Tables give the electron affinity of gold as 2.31 eV. The measured electron affinity of rhenium is 0.060 eV. The element scandium has an electron affinity of 0.18 eV. The element lanthanum has an electron affinity of 0.56 eV. The measured electron affinity of germanium is 1.23 eV. What is the electron affinity of magnesium? It is zero or negative, since the atom doesn't bind an extra electron.